Crystal  Symmetry  Theory  Average volume per atom [Å³/atom]  expt.
trigonal Mo$_{3}$SeCl$_{7}$  P3m1, trigonal  rev-vdW-DF2  22.1  -
TiRuRhIn  P42/mmc  r2SCAN  15.4  -
tetragonal In$_{2}$HgTe$_{4}$  I-42m, tetragonal  r2SCAN  36.0  In2HgTe4 (I-4): volume = 33.81 Å³/atom (diffraction)
Na2CaCrO4  Pmn21  r2SCAN+U  14.3  -
Zr4IrCu3  P4/mmm  revPBE  17.9  -
B1 ScSb  -  BLYP  26.9  volume = 25.14 Å³/atom (diffraction)
AlB2-type NbB$_{2}$  -  PBEsol  9.1  -
orthorhombic SnPtTh  Pnma, orthorhombic  r2SCAN  23.4  -